Formula & Space group & Case & Method & Remark & Result & measured \\
\hline
BaF$_{2}$ & P$\bar{3}$m1, No. 164 & - & r²SCAN+rVV10 & - & crystallographic density D$_{x}$ 5.01 g/cm^3; E$_{hull}$ (compound itself excluded from the hull) 229 meV/atom; cohesive energy (E$_{coh}$) 5.33 eV per atom & BaF2 (Fm-3m): density 4.9 g/cm³, cohesive energy 366.7 kcal/mol \\
TaTi2B6 & R-3m & - & PBEsol & - & crystallographic density D$_{x}$ 7.331 g/cm^3; nearest-neighbor distance averaged over all atoms 1.959 Å; a 5.269 Å; cell length c 9.653 Å; avg. distance from Ti to its 12 NNs 2.380 Å; avg. distance from Ta to its 12 NNs 2.385 Å & - \\
CaMgZnN2 & P-3m1 & - & r2SCAN & - & ion-clamped dielectric constant 6.00; lowest Γ-point optical vibrational wavenumber 113 cm-1; highest phonon frequency at Γ with the non-analytical term correction 630 cm-1; wavenumber of the lowest infrared-active vibration 113 cm-1; birefringence in the static limit 1.18 & - \\
AlNaB$_{2}$O$_{5}$ & P1, No. 1 & - & r2SCAN & - & ion-clamped dielectric constant 2.49 & - \\
MgCdZnO3 & P21/m & - & r2SCAN & - & a 5.508 Å; b 3.088 Å; cell length c 7.601 Å & - \\
ordered Ga$_{0.5}$Al$_{0.5}$Sb & P$\bar{4}$m2, No. 115 & - & HSE06 & - & total (electronic + ionic) dielectric constant 13.1 & - \\
LaSnBr5 & Amm2 & - & optB86b-vdW & - & crystallographic density D$_{x}$ 4.78 g/cm^3; E$_{hull}$ (compound itself excluded from the hull) 77 meV/atom & - \\
O3-NaScO2 & R-3m & - & QSGW with the vertex & - & bandgap E$_{g}$ (QSGW + vertex) 7.45 eV; vertex-corrected QSGW direct band gap 8.14 eV & - \\
hexagonal-diamond Ge & P63/mmc & at 6 GPa & PBEsol & doubtful & lowest zone-center optical phonon frequency (negative if imaginary) 44.83 cm-1 & - \\
zinc-blende InP & - & (001)-plane biaxial strain: -1.5%, cell clamped out of plane & PBE0@PBE & - & theoretical band gap E$_{g}$ 2.14 eV & unstrained InP (zincblende, F-43m): band gap 1.34 eV (300 K, direct) \\
Li & Im-3m & -2.25% biaxial strain in the (111) plane, other dimensions held & r2SCAN & - & electrical resistivity at 300 K 10.3 μΩ-cm & unstrained Li (Im-3m): resistivity 8.55 μΩ cm (DC) \\
FeCo$_{3}$S$_{8}$ & R$\bar{3}$, No. 148 & - & r2SCAN & - & cell volume per atom 15.4 Å³/atom & - \\
Al$_{2}$WTi & P4/mmm, No. 123 & - & PBE & - & lowest zone-center optical phonon frequency (negative if imaginary) 109.2 cm-1 & - \\
CrBiTeO$_{6}$ & P312, No. 149 & - & r2SCAN & - & crystallographic density D$_{x}$ 6.96 g/cm^3; cohesive energy (E$_{coh}$) 4.38 eV per atom & - \\
rock-salt ZrN & Fm$\bar{3}$m, No. 225 & (001) in-plane biaxial strain of -2.25% & PET-OMat-S (machine-learned potential) & - & total energy per atom referenced to zero strain 22.69 meV/atom; mean in-plane stress (negative in compression) -14.26 GPa & - \\
Na2O2 & P-62m & - & r2SCAN & - & ΔE$_{f}$ -1.22 eV per atom & formation enthalpy -513.2 kJ/mol (hexagonal, 298 K) \\
C$_{3}$N$_{4}$ & I$\bar{4}$2m, No. 121 & - & r2SCAN & - & cell volume per atom 5.9 Å³/atom & - \\
HgI2 & P42/mnm & - & r²SCAN+D4 & - & cell volume per atom 41.9 Å³/atom & HgI2 (P42/nmc): volume 39.67 Å³/atom (200 K, diffraction) \\
YBeScO4 & Pnma & - & HSE06 & - & theoretical E$_{g}$^dir 6.19 eV & - \\
RbGeBr$_{3}$ & Amm2, No. 38 & - & r²SCAN+rVV10 & - & ΔE$_{f}$ -1.17 eV per atom & - \\
GaTeBr & P3m1, No. 156 & - & r²SCAN+rVV10 & - & magnetic moment per atom 0.00 Bohr magnetons per atom & - \\
B2 ZnAu & Pm$\bar{3}$m, No. 221 & pressure: 10 GPa & CHGNet 0.3.0 (machine-learned potential) & - & cell volume per atom 15.1 Å³/atom & ZnAu (Pm-3m) at ambient pressure: volume 16.23 Å³/atom (diffraction) \\
TaTi$_{6}$Ho$_{9}$O$_{28}$ & P1, No. 1 & - & r2SCAN & - & ΔE$_{f}$ -3.68 eV per atom & - \\
delafossite ScCuO$_{2}$ & R$\bar{3}$m, No. 166 & - & PET-OMat-S (machine-learned potential) & - & incompressibility 137 GPa & - \\